{"formula": "HfGeS (P4/nmm, 6 atoms per cell, diffraction)", "source": "experimental", "volume of the conventional unit cell [Å³]": 103.5}
{"formula": "AgCl (Fm-3m, 8 atoms per cell)", "source": "experimental", "volume of the conventional unit cell [Å³]": 170}
{"formula": "KAlH4 (I41/a, Z = 4, diffraction)", "source": "experimental", "volume of the conventional unit cell [Å³]": 375}
{"formula": "SrZn2 (Imma, 12 atoms per cell, diffraction)", "source": "experimental", "volume of the conventional unit cell [Å³]": 291.3}
{"formula": "NaBrO3 (G0_1 (NaClO3 type), P213, Z = 4, diffraction)", "source": "experimental", "volume of the conventional unit cell [Å³]": 303.5}
{"formula": "CuGeO3 (orthorhombic uniform (undistorted) phase, Pmma, 10 atoms per cell, 300 K, Pbmm setting, diffraction)", "source": "experimental", "volume of the conventional unit cell [Å³]": 119.8}
{"formula": "Mg2TiO4 (alloy, Fd-3m, 56 atoms per cell, X-ray diffraction)", "source": "experimental", "volume of the conventional unit cell [Å³]": 604.3}
{"formula": "NiS2 (pyrite type, Pa-3, 12 atoms per cell)", "source": "experimental", "volume of the conventional unit cell [Å³]": 183.9}